DFT results

DFT-r2SCAN gives a (101)-oriented Be1 Ca2 O7 Si2 surface (space group P-421m) (top layer O, then Ca, 2 O, Si and BeO, from the bulk band edges) a CBM depth below vacuum of 1.04 eV.

DFT-r2SCAN predicts that Ir1 Na4 O5 (space group I4) has an atomisation energy per atom including spin-orbit effects of 3.89 eV per atom.

DFT-HSE06 gives a random substitutional alloy of Ba2Sn0.889Zr0.111O4 (space group I4/mmm) a theoretical band gap including spin-orbit coupling of 4.52 eV and a theoretical direct gap Eg^dir of 4.85 eV.

DFT-HSE06 predicts that Mg2 O8 P2 Sr1 (space group R-3) has an E_f of -2.87 eV per atom.

DFT-r2SCAN predicts that Li1 Pu2 S3 (space group Immm) has a site-resolved magnetic moment (Pu) of 4.94 μB.

r2SCAN+rVV10 gives R-3m Bi(0001) on R-3m KSmS2(10-11) a minimum atom–atom distance between film and substrate of 3.16 Å and a dipole-induced potential shift at the interface of 0.900 eV.

DFT-r2SCAN gives the Mössbauer signal from 121Sb nuclei in Ca1 Pd1 Sb1 (space group Pnma) a Sb Mössbauer shift δ (w.r.t. InSb) of 1.41 mm/s, an e²qQ for Sb of -4.90 mm/s, a main component Vzz of the EFG tensor at Sb of 11.2 ×10²¹ V/m² and an EFG asymmetry parameter η at the Sb site of 0.15.

DFT-r2SCAN gives Ga1 Ni5 Sc12 (space group Immm) a main component Vzz of the EFG tensor at Ga of 3.39 ×10²¹ V/m², an EFG asymmetry parameter η at the Ga site of 0.66, a magnitude of the Ga quadrupole coupling constant of 14.0 MHz and a frequency of the uppermost Ga NQR line of 7.51 MHz.

r2SCAN+U+rVV10 predicts that Br2 Cl6 K3 W1 (space group C2/m) has an average QTAIM atomic volume of K of 22.5 Å3, an average QTAIM atomic volume of W of 11.6 Å3, an average QTAIM atomic volume of Br of 49.8 Å3 and an average QTAIM atomic volume of Cl of 30.3 Å3.

DFT-r2SCAN gives Ge1 La1 O1 Zn1 (space group P4/nmm) a main component Vzz of the EFG tensor at La of 8.52 ×10²¹ V/m², an EFG asymmetry parameter η at the La site of 0.00, a magnitude of the La quadrupole coupling constant of 42.4 MHz, a frequency of the uppermost La NQR line of 9.09 MHz, a main component Vzz of the EFG tensor at Ge of -0.75 ×10²¹ V/m² and an EFG asymmetry parameter η at the Ge site of 0.00.

DFT-r2SCAN predicts that Ca1 O7 Rb2 Ta2 (space group I4/mmm) has an energy above the convex hull of 0.0 meV per atom, a cohesive energy (E_coh) of 6.23 eV per atom, a crystallographic density Dx of 6.39 g/cm³ and a formation energy with SOC of -2.943 eV per atom.

DFT-r2SCAN gives Ba1 Sn2 (space group P63/mmc) a V/N of 36.1 Å^3/atom. Measurements on Ba1 Sn2 (P-3m1) find a volume of 34.65 Å³/atom (293 K, diffraction).

DFT-r2SCAN gives Ca1 Mg1 Ni4 (space group F-43m) a largest site-resolved magnetic moment of 0.39 μB, a Js of 0.19 T, a magnitude of the spin polarisation P at the Fermi energy of 46 % and an energy by which FM order is favored over the best competing order of 9 meV per magnetic atom.

DFT-r2SCAN gives C1 Hf2 N3 Ti4 (space group C2) a V/N of 12.5 Å^3/atom.

DFT-HSE06 gives indium gallium zinc oxide (space group P2/m) a theoretical direct gap Eg^dir of 3.35 eV. When ZnInGaO4 (R-3m) is measured, the band gap is 3.27 eV (powder, optical gap).

r2SCAN+rVV10 predicts that a fcc Al(111)/orthorhombic SrSn(010) stack has an interface separation energy of 1.00 J m⁻², a minimum atom–atom distance between film and substrate of 3.08 Å and a Φ(Al) − Φ(SrSn) of 2.03 eV.

DFT-HSE06 gives Zr on Hf's site next to interstitial Li in monoclinic HfO2 (space group P21/c) (remark: some electrons of Zr_Hf–Li_i(-1) may be the host's own) a spin magnetic moment in the -1 charge state of 0 μB.

r2SCAN+D3(BJ) gives Sb2 Se5 Sn1 (space group P1) ((001) biaxial strain, ε = -1.6%) a minimum optical phonon frequency ω_min at the Γ point (imaginary modes negative) of 37.49 cm^-1.

DFT-r2SCAN predicts that holmium pentaphosphide (space group P21/m) (evaluated at temperature T = 600 K) has a κph of 3.7 W/m-K, an isotopically pure κph of 3.7 W/m-K, a lattice thermal conductivity including grain-boundary scattering (100 nm grains) of 2.4 W/m-K, a thermal diffusivity α (lattice only) of 1.9 mm²/s, an isochoric heat capacity Cv of 1.96 MJ/(m³ K) and an anharmonic phonon line width in % of frequency (heat-capacity-weighted average) of 2.1.

DFT-r2SCAN predicts that Hf2MnRu (space group P4/mmm) has a Hf 5d projected DOS at the Fermi level (states/eV per Hf atom) of 0.50, a Mn 3d projected DOS at the Fermi level (states/eV per Mn atom) of 0.94 and a Ru 4d projected DOS at the Fermi level (states/eV per Ru atom) of 0.34.

r2SCAN with spin-orbit coupling gives chalcopyrite magnesium germanium phosphide a r2SCAN spin splitting at the valence band maximum of 0.000 meV, a VBM k-linear spin-splitting strength (r2SCAN+SOC) of 0.02 eV Å, a relative weight of the Rashba component in the r2SCAN valence-band-edge spin texture of 0.00 %, a CBM spin splitting (r2SCAN) of 0.000 meV and a coefficient of the k-linear term in the conduction-band-edge spin splitting calculated with r2SCAN of 0.05 eV Å.

DFT-r2SCAN predicts that the (010) surface of ScNbIr2Sb2 (space group Pmn21) (ending in ScSb over Ir, from the bulk band edges) has a surface ionization potential of 3.91 eV.

DFT-r2SCAN gives Ge1 Pd3 (space group Pm-3m) a bulk elastic modulus of 178 GPa.

DFT-r2SCAN gives C3 Mo2 Sc1 Y1 (space group Cm) a Mo–C nearest-neighbor distance of 2.01 Å, a Sc–C nearest-neighbor distance of 2.31 Å and an Y–C nearest-neighbor distance of 2.36 Å.

r2SCAN+rVV10 predicts that a sheet of PbSnSe2 (two layers, turned 180°, Pb over Se) has a theoretical bandgap of 0.00 eV.

r2SCAN shifted to the HSE06 gap gives TlAlSi3O8 (space group P-1) a lowest photon energy with direct absorption coefficient α_dir ≥ 1 μm⁻¹ of 6.11 eV, a theoretical onset energy in excess of the band gap Eg of 0.13 eV, a lowest photon energy with direct absorption coefficient α_dir ≥ 10 μm⁻¹ of 6.20 eV, a direct absorption coefficient at 589 nm of 0.00 per μm and an ideal solar cell efficiency η (thickness L = 0.5 μm, direct absorption) of 0.0 %.

DFT-r2SCAN predicts that Rh1 Sc3 (space group Immm) has an E_f of -0.53 eV per atom.

DFT-r2SCAN predicts that copper diselenide (space group Pa-3) has an elastic shear modulus of 29.1 GPa, a Young's modulus of elasticity of 77.0 GPa, a Poisson's ratio of 0.32, a crystallographic density Dx of 6.38 g/cm³, a bulk modulus of 72.4 GPa and an elastic anisotropy (universal index) of 0.37.

DFT-r2SCAN predicts that Cu8 Ga1 Mg3 (space group R3m) has a V/N of 13.7 Å^3/atom.

HSE06+SOC gives p-type conduction in ordered BaTe0.5Se0.25S0.25 (space group P2/m) a highest power factor normalised by the relaxation time at 300 K of 4.6 ×10¹⁰ W/(m K² s), a highest power factor normalised by the relaxation time at 600 K of 15 ×10¹⁰ W/(m K² s) and a highest power factor normalised by the relaxation time at 900 K of 26 ×10¹⁰ W/(m K² s).

DFT-HSE06 gives C7H8O (space group P21) a theoretical bandgap of 4.88 eV.

DFT-HSE06 predicts that LaPtSn (space group P-6m2) (-3.6% biaxial strain in the (11-20) plane, other dimensions held) has a minimum optical phonon frequency ω_min at the Γ point (imaginary modes negative) of 88.84 cm^-1.